Calculated properties

triclinic Rb2Mg(H2P2O7)2·2H2O (space group P-1) by r2SCAN → shear elastic modulus 12.9 GPa, E-modulus 32.8 GPa, Poisson ratio (ν) 0.27, crystallographic density D_x 2.61 g/cm³, bulk modulus under hydrostatic loading 22.1 GPa, A_U 2.2
Y2FeZn (space group P4/mmm) by r2SCAN → mean atomic volume 22.0 Å^3/atom
trigonal UCs2Cl6 (space group P-3m1) by r²SCAN+U → mean phonon frequency ⟨ω⟩ for Cs atoms 45 cm⁻¹, mean phonon frequency ⟨ω⟩ for U atoms 101 cm⁻¹, mean phonon frequency ⟨ω⟩ for Cl atoms 138 cm⁻¹
pyrochlore Ru2Y2O7, (001) in-plane biaxial strain of -2% by PBEsol+DMFT → largest long-lived d-shell local moment in the paramagnetic state 1.647 μB, max. d-shell μ_inst 2.062 μB
triclinic C14H6N6Se (space group P-1) by rev-vdW-DF2 → computed bandgap energy 0.48 eV
tetragonal AlIn4Sr5 (space group P4/mmm) by r2SCAN → shear elastic modulus 19.6 GPa, E-modulus 48.7 GPa, Poisson ratio (ν) 0.24, crystallographic density D_x 4.67 g/cm³, bulk modulus under hydrostatic loading 31.2 GPa, A_U 2.3
monoclinic Ga2InP2As (space group Cm) by PET-OMAD-S (machine-learned potential) → lowest zone-center optical phonon frequency (negative if imaginary) 65.50 cm⁻¹, lattice thermal conductivity (κ_xx + κ_yy + κ_zz)/3 at 300 K 23.59 W/mK, isotopically pure lattice thermal conductivity κ_pure at 300 K, averaged over x, y and z 23.90 W/mK
orthorhombic Ag2TmDySe4 (space group Cmm2) by r2SCAN (remark: 4f levels left out) → E above hull 0.0 meV atom⁻¹, crystallographic density D_x 7.45 g/cm³
Cu3Ga3Te4Se2 (space group C2), Ga on Cu's site, site 4c at 0.04 0 0.29, in the growth that favours it most by r²SCAN+rVV10 with HSE06 band edges (remark: further charges may be stable) → formation energy at the VBM for charge state +2 0.09 eV, formation energy at the VBM for charge state +1 0.84 eV, formation energy at the VBM for charge state 0 1.53 eV
monoclinic Mn5MgSe6 (space group C2/m), calculated at 300 K by r2SCAN → κ_lat 3.2 W/mK, lattice thermal conductivity κ_pure of isotopically pure material 3.2 W/mK, κ_L at 100 nm grain size 2.2 W/mK, thermal diffusivity α (lattice only) 1.6 mm²/s, isochoric heat capacity Cv 1.99 MJ/(m³ K), heat-capacity-weighted anharmonic linewidth (% of frequency) 3.7
Heusler Co2NbAl (space group Fm-3m) by r2SCAN → m(Co) 1.20 μB, m(Nb) -0.10 μB; vs measured: ordered moment 0.67 μB (for Co)
monoclinic SnBaSiSe4 (space group P2_1/m) by r²SCAN+rVV10 → effective mass of electrons at an angle of 11° to the crystallographic a axis 0.22 m_0, conduction-band effective mass along b 0.72 m_0, effective electron mass at 11° to the ab-plane normal 1.6 m_0
cubic CoCaLiH6 (space group F-43m), (110) in-plane biaxial strain of +2% by HSE06 → computed smallest valence-to-conduction band gap at the same k-point 4.490 eV
monoclinic Sr2V2O13Se3 (space group P2_1/c) by r2SCAN → formation enthalpy -2.02 eV atom⁻¹
tetragonal Pd21Mn11 (space group P4/mmm) by r2SCAN → maximum phonon frequency 236 cm⁻¹, phonon band center 149 cm⁻¹, equivalent Debye temperature for the first phonon frequency moment 286 K, largest phonon band gap 0 cm⁻¹, ZPE 27.7 meV atom⁻¹, specific heat capacity at constant volume c_V (T = 298 K) 0.268 J g⁻¹ K⁻¹
monoclinic Zr2HfO6 (space group Cm) by MVS → computed smallest valence-to-conduction band gap at the same k-point 4.734 eV
orthorhombic Al3AuZr3 (space group Cmcm) by r2SCAN → imaginary part of the interband dielectric function at 0.5 eV 51, imaginary part of the interband dielectric function at 0.75 eV 44, imaginary part of the interband dielectric function at 1 eV 32, imaginary part of the interband dielectric function at 1.25 eV 25, imaginary part of the interband dielectric function at 1.5 eV 21, imaginary part of the interband dielectric function at 2 eV 15
orthorhombic GaIr2Sc6 (space group Immm), 193Ir Mössbauer parameters by r2SCAN → ⟨δ⟩ relative to Ir metal 2.54 mm/s
Cs2KSnOF5 (space group I4mm) by SevenNet-l3i5+D3(BJ) (machine-learned potential) → bulk modulus 30 GPa
monoclinic BiAg3Y2S6 (space group C2/m) by r²SCAN+SOC → SOC-induced valence-band spin splitting 0.00 meV, valence-band spin-splitting coefficient α 0.00 eV Å, spin splitting of the conduction band 0.00 meV, spin-splitting coefficient α_CB 0.00 eV Å
orthorhombic Pd3Nb2Se8 (space group Pbam), H interstitial by r²SCAN with HSE06 band edges → E(1+/0) - E_VBM 0.88 eV, E_CBM - E(1+/0) 0.13 eV
orthorhombic SnAg2TeS2 (space group Imm2), Fe replacing Sn by r²SCAN+rVV10 with HSE06 band edges (remark: further charges may be stable) → number of unpaired electrons in the +1 charge state 1, number of unpaired electrons in the -1 charge state 5
trigonal Cu2LaAs2 (space group P-3m1) by MACE-MPA-0 (machine-learned potential) → lowest zone-center optical phonon frequency (negative if imaginary) 52.81 cm⁻¹
hexagonal BiNa3 (space group P6_3/mmc) by HSE06 → computed bandgap energy 0.25 eV; vs measured: BiNa3 (monolayer (single triple layer), (001) oriented, P63/mmc): band gap 0.44 eV (monolayer, film, 5 K, scanning tunnelling spectroscopy)